## WOF4 (I4/m), (101) surface
r2SCAN+U+rVV10 results
surface energy per unit area: 0.05 J/m²

## SrCa4(PO4)3F (P63)
DFT (r2SCAN) results
electron effective mass in the ab plane: 0.53 mₑ
m_e*[001]: 0.52 mₑ

## a-SnInZnGaOx (Sn:In:Zn:Ga = 29:28:25:18)
r2SCAN+rVV10 results
remark: a learned potential made the glass
mass per unit volume: 6.29 g/cm3

## Ba3Lu4O9 (R3)
WC results
theoretical band gap: 3.38 eV
experiment: band gap 5.64 eV (powder, diffuse reflectance)

## Ti3Pt (Pm-3n), Al substitutional on Ti (Al_Ti), 1 in 24
r2SCAN+SOC results
electronic density of states near the Fermi level (within about 0.4 eV): 1.097 states/eV per atom

## CuMnHfSe4 (Imma)
hybrid DFT (HSE06) results
theoretical energy gap for one spin direction: 0.77 eV

## Y2WO6 (P212121)
DFT (r2SCAN) results
average volume per atom: 13.0 Å3/atom
experiment: volume 12.98 Å³/atom (diffraction)

## half-Heusler HfNiSi, at 600 K
DFT (r2SCAN) results
median phonon mean free path for heat conduction: 200 nm
median group velocity of heat-carrying phonons: 3.1 km s⁻¹
median relaxation time of heat-carrying phonons: 61 ps